First-principles data

1. KGaCl3 [P21/c]: r2SCAN+rVV10 electron mass (at 14° from the normal to the ab plane) 2.0 m_e, electron mass (along b) 6.2 m_e, electron mass (at 14° from a) 9.9 m_e
2. t-CPPD (Ca2P2O7·2H2O): r2SCAN meta-GGA elastic constant (C45) -0.5 GPa, elastic constant (C46) 1.2 GPa, elastic constant (C56) 2.2 GPa
3. AgAlTe2 [I-42d], I on Te's site: r2SCAN+rVV10 with HSE06 band edges zero phonon line (hole capture at charge 0) 1.57 eV, relaxation energy (hole capture at charge 0) 0.58 eV, emission peak if radiative (hole capture at charge 0) 0.99 eV, emission width at 300 K (hole capture at charge 0) 0.41 eV
4. niobium fluoride NbF5 [Pnma]: r2SCAN+rVV10 mean Bader charge (Nb) 3.14 e, mean Bader charge (F) -0.63 e
5. La2IrZn3 [Cm]: r2SCAN meta-GGA shear modulus 16.5 GPa, Young's modulus 46.1 GPa, Poisson ratio 0.39, density 8.59 g/cm³, hydrostatic bulk modulus 70.4 GPa, universal anisotropy index 2.8
6. calcium silver germanide CaAg2Ge2 [I4/mmm], -1% uniaxial strain along [110]: r2SCAN meta-GGA lattice constant a 4.302 Å, lattice constant c 10.97 Å, density 6.564 g/cm³, mean distance to the nearest neighbour 2.666 Å, shortest distance from Ge to its first shell of neighbours 2.393 Å, longest distance from Ge to its first shell of neighbours 2.648 Å; vs measured: unstrained CaAg2Ge2 (I4/mmm): a = 4.33, c = 10.93 Å (diffraction)
7. strontium calcium platinum boride SrCa2Pt7B2 [R-3m]: r2SCAN meta-GGA states at the Fermi level per eV per atom of its element (Sr 4d) 0.099, states at the Fermi level per eV per atom of its element (Ca 3d) 0.15, states at the Fermi level per eV per atom of its element (Pt 5d) 0.13, states at the Fermi level per eV per atom of its element (B 2p) 0.19
8. Ga4Sb2SiTe [I-42m]: AMSET without the carriers' screening of phonons (r2SCAN's bands fitted to HSE06's, with spin-orbit coupling) share of polar phonons in the pure crystal's scattering of holes at 600 K 83 %, ratio of the best axis's peak power factor with holes at 600 K by AMSET to the worst axis's at that doping 1.1, peak power factor with holes at 600 K by AMSET along the best axis 37.2 μW/(cm K²), conductivity with 10¹⁹ holes per cm³ at 600 K by AMSET 205 S/cm, mobility with 10¹⁹ holes per cm³ at 600 K by AMSET 128 cm²/(V s)
9. CaP2 [P21/c], holes: r2SCAN + spin-orbit coupling (remark: The undoped crystal's own electrons and holes change the coefficient by 10 μV/K or more up to 10¹⁸ per cm³ at 900 K, and the second set's often at heavier doping and lower temperature too. Those values hang on the gap, and on giving electrons and holes the same relaxation time. r2SCAN usually makes a gap too narrow. HSE06 gives these bands a gap of 1.52 eV) highest power factor over relaxation time (300 K) 4.5 ×10¹⁰ W/(m K² s), highest power factor over relaxation time (600 K) 11 ×10¹⁰ W/(m K² s), highest power factor over relaxation time (900 K) 18 ×10¹⁰ W/(m K² s)
10. Hf2N2O [P1]: r2SCAN meta-GGA electron density of states mass 0.72 m_e, effective density of conduction states at 300 K 1.5e+19 per cm³, distance to the next conduction band 0.59 eV, hole mass 2.3 m_e, hole density of states mass 4.3 m_e, effective density of valence states at 300 K 2.2e+20 per cm³
11. ScY2P [R-3m]: optB88-vdW volume 27.1 Å³ per atom
12. KMgH3 (100)/TiO2 (112) [I41/amd] junction: r2SCAN+rVV10 with HSE06 band edges valence offset (film less substrate) 2.81 eV, conduction offset (film less substrate) 2.83 eV
13. delta-GeS2, V_{S} defect, site 16d at 0 0.25 0.01: r2SCAN+rVV10 with HSE06 band edges (remark: further charges may be stable) emission width at 300 K (hole capture at charge -1) 0.38 eV
14. La4Te3 [I-43d]: r2SCAN+rVV10 calculated band gap with spin-orbit coupling 0.00 eV
15. BaCa2Bi2O7 [I4/mmm]: r2SCAN meta-GGA interband ε2 (3 eV) 1.7, interband ε2 (5 eV) 2.3
16. barium indium ruthenium oxide Ba2InRuO6 [P-3m1]: HSE06 hybrid DFT calculated least direct gap 2.65 eV
17. As2BCs2Na [C2/m]: HSE06 hybrid DFT calculated band gap 2.20 eV
18. W2Cr intermetallic [Cmcm]: r2SCAN meta-GGA states at the Fermi level 0.44 per eV per atom
19. δ2-MoN, (10-11) face: r2SCAN meta-GGA surface energy 2.27 J/m²
20. lithium titanium oxide LiTi3O6 [Cm]: r2SCAN+U electron mass (along b) 1.6 m_e, electron mass (at 31° from the normal to the ab plane) 13 m_e, electron mass (at 12° from [10−1]) 38 m_e
21. wurtzite-derived Mg2N3Sb [Cmc21], H_{i} defect, in the growth that favours it most: r2SCAN with HSE06 band edges formation energy with Fermi level at valence band top (charge +1) -0.93 eV, formation energy with Fermi level at valence band top (charge 0) 1.73 eV, formation energy with Fermi level at valence band top (charge -1) 4.85 eV
22. francium neptunium fluoride Fr4NpF10 [I4/m]: r2SCAN+U field gradient Vzz (Fr) 16.7 ×10²¹ V/m², field gradient's asymmetry (Fr) 0.31
23. Pt7Cu3 intermetallic [C2/m]: r2SCAN meta-GGA colour CIELAB (L*) 88, colour CIELAB (a*) -1, colour CIELAB (b*) 5, colour CIELAB (C*) 5
24. calcium lanthanum yttrium oxide Ca3LaY3O9 [R3]: DFT (PBEsol) (remark: doubtful) hole mass (harmonic mean over directions) 2.173 m_e